First-principles data

AlClO, nanosheet by DFT (PBEsol) → computed smallest direct gap 6.139 eV
AlBNP (P3m1, no. 156), +1% uniaxial deformation along [112̄0] by HSE06@PBE → computed smallest direct gap 2.097 eV
rutile ZnF2 (P42/mnm), at 16 GPa by GW (G0W0 from PBEsol) → computed smallest direct gap 7.411 eV [lab value: ZnF2 (P42/mnm) at ambient pressure: band gap = 7.0 eV]
fluorite-type Br₂Sr by HSE06 hybrid DFT → computed smallest direct gap 5.624 eV
S₃Se₂Zn₅ (R3m, no. 160), +2.4% uniaxial deformation along [11̄00] by DFT-LDA → computed smallest direct gap 1.346 eV
BN (F4̄3m, no. 216), pressure: 4 GPa by HSE06@PBE → computed smallest direct gap 10.67 eV [lab value: BN (hexagonal (h-BN), P63/mmc): smallest direct gap = 6.45 eV (film, doped, 300 K, photocurrent excitation spectroscopy)]
B1 OSr, -0.5% biaxial strain parallel to (111) by GW (G0W0 from PBE) → computed smallest direct gap 4.997 eV [lab value: unstrained OSr (NaCl structure, Fm-3m): smallest direct gap = 5.79 eV (2 K, at X)]
Rb4ZnHgCl8 (Pm) by r2SCAN meta-GGA → computed smallest direct gap 3.520 eV